First-principles data

Compound & Symmetry & System & Method & Remark & Result & measured \\
\hline
Sn3Ge4Si3 & Cm & +3% biaxial strain in the (11-20) plane & revTPSS & - & energy relative to the unstrained structure 16.71 meV atom⁻¹; avg. in-plane stress (+ = tension) 3.255 GPa & - \\
hexagonal Ir$_{6}$TiSi$_{2}$ & #174 & under an applied pressure of 9 GPa & PBEsol & - & average DOS within approximately ±0.2 eV of the Fermi level 0.822 states/eV per atom & - \\
Hf3ZrNb4N8 & P-6m2 & neutral Hf-on-Nb antisite (site 2 of 2), 32-atom cell, from the pure elements & r2SCAN & - & formation enthalpy -1.2 eV & - \\
tetragonal Lu$_{4}$RuTe$_{2}$ & #140 & - & r2SCAN+rVV10 & - & ΔE$_{f}$ -1.0 eV per atom & - \\
monoclinic Te$_{15}$Br$_{2}$Cl$_{2}$ & #5 & - & r2SCAN+rVV10 & - & volumetric mass density 5.18 g cm⁻³; energy relative to competing phases 50 meV atom⁻¹; E$_{coh}$ 2.39 eV per atom & - \\
CoRhP & P4/nmm & - & r2SCAN & - & calculated bandgap 0.0 eV & - \\
MgSeO3 & Pnma & - & the Bethe-Salpeter equation (on r2SCAN's bands) & - & lowest singlet exciton binding energy from the Bethe–Salpeter equation 1.120 eV; energy separation from S$_{1}$ to the first bright excitonic state 135 meV; energy spacing from the lowest singlet exciton (S$_{1}$) to the first nondark one 135 meV; first bright exciton's total oscillator strength 2.07 per nm³; first bright exciton's oscillator strength in its most strongly absorbed polarisation 6.2 per nm³; singlet–triplet exchange splitting of the lowest exciton 838.7 meV & - \\
cubic SrCaPt & #216 & - & r2SCAN+rVV10 & - & volumetric mass density 5.95 g cm⁻³; energy relative to competing phases 47 meV atom⁻¹; E$_{coh}$ 4.12 eV per atom; total DOS at the Fermi energy 0.16 per eV per atom & - \\
ZnHf(CN2)3 & P-6c2 & - & r2SCAN, of the electrons alone, at long wavelengths & - & n 2.053; optical anisotropy Δn 0.854 & - \\
monoclinic Mn$_{2}$CrF$_{6}$ & #12 & - & r2SCAN+U & - & net magnetic moment μ 0.7 μB/atom & - \\
tetragonal GaSbO$_{4}$ & #113 & wavelength: 1064 & at 1064 nm, r2SCAN carried to HSE06's gap by Miller's rule & - & maximum phase-matched d$_{eff}$ at 1064 nm 0.37 pm/V; phase-matched figure of merit d_eff²/n³ at 1064 nm 0.018 pm²/V²; orientationally averaged second-order non-linear coefficient d for a 1064 nm pump 0.31 pm/V; max. d$_{SHG}$ (all polarizations parallel, λ = 1064 nm) 0.43 pm/V & - \\
rocksalt ScN & #225 & - & PBEsol & without LO-TO splitting & maximum zone-center phonon frequency (no LO-TO splitting) 304 cm⁻¹ & ScN (Fm-3m): highest zone-centre phonon = 340.7 cm⁻¹ (film, spectroscopic ellipsometry) \\